Simulation summary

As measured, La3O7Ta (Cmcm) has a band gap of 4.6 eV (orthorhombic weberite). At the GW (G0W0@r2SCAN) level, weberite-type La₃O₇Ta shows a computed least direct gap of 5.97 eV, a quasiparticle weight at valence top of 0.76, a quasiparticle weight at conduction bottom of 0.80, a computed band gap with spin-orbit coupling of 5.67 eV and a computed least direct gap with spin-orbit coupling of 5.88 eV.
At the HSE06 level, BaCuP₃Si₂ (#11) shows a computed least direct gap of 1.81 eV and a computed band gap with spin-orbit coupling of 1.12 eV.
Experiment gives Nb2O5 (amorphous) a band gap of 3.4 eV. Experiment gives Nb2O5 (orthorhombic, Pbam) a band gap of 3.5 eV. According to HSE06, R-Nb₂O₅ has a computed least direct gap of 4.44 eV and a computed band gap with spin-orbit coupling of 3.73 eV.
At the HSE06 level, K2Co2PaO6 (P1) shows a computed least direct gap of 2.90 eV and a computed band gap with spin-orbit coupling of 2.26 eV.
According to HSE06, C15H11NO3 (P-1) has a computed least direct gap of 3.68 eV and a computed band gap with spin-orbit coupling of 3.60 eV.
At the HSE06 level, Ag₃O₄Ru (#91) shows a computed least direct gap of 1.58 eV.
At the HSE06 level, Bi₃Br₄V₂ (#2) shows a computed least direct gap of 1.05 eV.
According to HSE06, Br₆HgPaSr (#163) has a computed least direct gap of 2.74 eV.
According to HSE06, Bi2ScCrO6 (P21/c) has a computed least direct gap of 3.77 eV and a computed band gap with spin-orbit coupling of 2.96 eV.
At the HSE06 level, Fe₂O₆Ra₃ (#139) shows a computed least direct gap of 3.06 eV and a computed band gap with spin-orbit coupling of 2.95 eV.
According to HSE06, AgGa₄InTe₈ (#5) has a computed least direct gap of 0.94 eV, a computed band gap with spin-orbit coupling of 0.73 eV and a computed least direct gap with spin-orbit coupling of 0.73 eV.
According to rev-vdW-DF2, α-Hg₃K₂S₈Sn₂ has a computed least direct gap of 1.71 eV.
According to HSE06, orthorhombic Dy₂O₅Ti (remark: 4f levels left out) has a computed least direct gap of 5.29 eV.
According to HSE06, C₃H₅NO (#14) has a computed least direct gap of 5.29 eV and a computed band gap with spin-orbit coupling of 5.24 eV.
At the HSE06 level, Cs2CaCuCl6 (I4/mmm) shows a computed least direct gap of 2.55 eV.
At the r²SCAN level, AgNiO₈S₂ (#148) shows a computed least direct gap of 0.27 eV.
When GePbS3 (P21/c) is measured, the band gap is 2.4 eV (monoclinic). According to r2SCAN+rVV10, GePbS₃ (#14) has a computed least direct gap of 2.30 eV.
At the HSE06 level, As₂Ba₂Zn (#36) shows a computed least direct gap of 0.85 eV and a computed band gap with spin-orbit coupling of 0.67 eV.
At the HSE06 level, Ba₃O₉Ti₄ (#5) shows a computed least direct gap of 1.69 eV.
Experiment gives AlGdO3 (Pnma) an optical gap of 7.08 eV (host exciton energy). At the HSE06 level, AlGdO₃ (#74) shows a computed least direct gap of 5.89 eV.
When Sr2CaWO6 (P21/c) is measured, the band gap is 3.6 eV (powder, diffuse reflectance). When Sr2CaWO6 (double perovskite, P21/c) is measured, the band gap is 3.51 eV (powder, optical gap quoted from earlier work). According to HSE06, Sr2CaWO6 (Fm-3m) has a computed least direct gap of 4.34 eV, a computed band gap with spin-orbit coupling of 4.26 eV and a computed least direct gap with spin-orbit coupling of 4.32 eV.
At the HSE06 level, BaLiScSe₃ (#63) shows a computed least direct gap of 2.20 eV, a computed band gap with spin-orbit coupling of 1.84 eV and a computed least direct gap with spin-orbit coupling of 2.15 eV.
According to HSE06, MnO₃Tm (#185) (remark: 4f levels left out) has a computed least direct gap of 2.66 eV.
At the HSE06 level, EuI₄Mn (#10) shows a computed least direct gap of 2.59 eV and a computed band gap with spin-orbit coupling of 2.34 eV.
At the HSE06 level, cobaltomenite (CoSeO₃·2H₂O) shows a computed least direct gap of 4.82 eV.
At the HSE06 level, Cr₂F₁₂Mg (#2) shows a computed least direct gap of 2.69 eV.
According to HSE06, RbVBr3 (P-3c1) has a computed least direct gap of 4.18 eV.
According to HSE06, Br₄HRu (#15) has a computed least direct gap of 1.87 eV.
According to HSE06, Ca₂Ir₃O₈ (#12) has a computed least direct gap of 1.51 eV.
According to r2SCAN+rVV10, C₁₂H₁₀Br₃N₃O₂ (#2) has a computed least direct gap of 1.43 eV.
According to HSE06, CeAgCl5 (C2/c) has a computed least direct gap of 2.13 eV, a computed band gap with spin-orbit coupling of 1.95 eV and a computed least direct gap with spin-orbit coupling of 1.97 eV.
At the HSE06 level, CsInSe₄Y₂ (#187) shows a computed least direct gap of 2.63 eV and a computed band gap with spin-orbit coupling of 1.80 eV.